First-principles data

Task: estimate the r2SCAN+SOC result for SnGe (space group P-6m2) (-0.75% uniaxial strain along [0001]).
Answer: volume 28.6 Å³/atom

Q: What does r²SCAN give for In2Ta2O5 (indium tantalum oxide) (space group Immm)?
A: The volume is 18.1 Å³/atom.

Task: estimate the r2SCAN+rVV10 result for CsKSnTe2Se (space group P-1).
Answer: volume 40.1 Å³/atom

Task: estimate the r2SCAN+D4 result for CaMgBiCl (calcium magnesium bismuth chloride) (space group R-3m).
Answer: volume 28.1 Å³/atom

Task: estimate the r²SCAN result for MoCoP (space group Pnma).
Answer: volume 11.9 Å³/atom

Q: What does PET-OMat-S (machine-learned potential) give for ordered Sn0.25Ge0.75Se (space group I4/mmm)?
A: The volume is 24.0 Å³/atom.

Task: estimate the r2SCANh result for CdZn3S3Te (space group Cm).
Answer: volume 23.0 Å³/atom

Task: estimate the r2SCAN+D4 result for C9H3I2NO2S (space group C2/c).
Answer: volume 15.1 Å³/atom

Q: What does r2SCAN+U give for ZnSc2CrO6 (zinc scandium chromium oxide) (space group R3)?
A: The volume is 10.7 Å³/atom.

Q: What does r2SCAN+rVV10 give for HfSnO3 (hafnium tin oxide) (space group R-3)?
A: The volume is 17.0 Å³/atom.

Task: estimate the HSE03 result for Hf2CTe (space group R3m).
Answer: volume 17.4 Å³/atom

Task: estimate the rev-vdW-DF2 result for gamma′-gallium(II) selenide (space group R-3m) (biaxially strained by -3% in the (0001) plane).
Answer: volume 23.9 Å³/atom
As measured, unstrained GaSe (P63/mmc) has a volume of 24.13 Å³/atom (diffraction).

Q: What does r²SCAN give for Fe7Rh intermetallic (space group Im-3m)?
A: The volume is 12.2 Å³/atom.

Q: What does SevenNet-0 (machine-learned potential) give for HfTaNbC3 (space group Imm2) (-0.5% uniaxial strain along [100])?
A: The volume is 11.7 Å³/atom.

Q: What does r2SCAN+rVV10 give for Mg2Al2Te2S3 (space group P-3m1)?
A: The volume is 24.0 Å³/atom.

Q: What does r²SCAN give for Eu4PtPd (space group C2/m)?
A: The volume is 34.7 Å³/atom.